DFT results

When beta-cuprous mercuric iodide is calculated with HISS, the computed band gap is 2.4 eV. Experimentally, Cu2HgI4 (I-42m) has a band gap of 1.96 eV (film, optical measurement).
When ZnGeSe2 (R3m) is calculated with PBEsol0, the computed band gap is 2.2 eV.
We ran HSE06 hybrid DFT on dipotassium selenide (K2Se) (Pnma) and found that its computed band gap is 3.0 eV.
We ran r²SCAN+rVV10 on C28H24N8O10Zn (P-1) and found that its computed band gap is 2.2 eV.
We ran r2SCAN meta-GGA on RuTaN2 (Pmm2) and found that its computed band gap is 0.0 eV.
We ran r2SCAN meta-GGA on Ni9S10 (P-1) and found that its computed band gap is 0.0 eV.
We ran HSE06 hybrid DFT on NaLi2Rh3S6 (R-3) (+0.8% uniaxial strain along [0001]) and found that its computed band gap is 2.1 eV.
When OsFrCl6 (C2/c) is calculated with HSE06 hybrid DFT, the computed band gap is 2.2 eV.